First-principles data

Formula & Theory & Isotropic modulus of rigidity [GPa] & Isotropic Young's modulus [GPa] & Polycrystalline Poisson's ratio ν & Elastic stiffness coefficient c$_{11}$ [GPa] & Elastic stiffness coefficient c$_{12}$ [GPa] & Elastic stiffness coefficient c$_{13}$ [GPa] & experiment \\
\hline
NaCl-type hafnium carbide & RPBE & 176 & 419 & 0.189 & 474 & 99.8 & 99.8 & shear modulus = 179 GPa (ceramic, 298 K, self-bonded sintered compact), Young's modulus = 400 GPa (293 K), Poisson's ratio = 0.18 (298 K), C11 = 500 GPa, C12 = 114 GPa (B1 NaCl, 298 K) \\